First-principles data

Au1 Cu1 In2 in P-3m1 was studied in PET-MAD-S 1.6 (machine-learned potential) (remark: without LO-TO splitting), where its top optical phonon equals 199 cm⁻¹.

Within PET-OMat-S (machine-learned potential), lonsdaleite Si (under 8 GPa) is found to have a volume of 18.9 Å³ per atom. Experimentally, Si (Fd-3m) at ambient pressure has a volume of 20.02 Å³/atom (diffraction).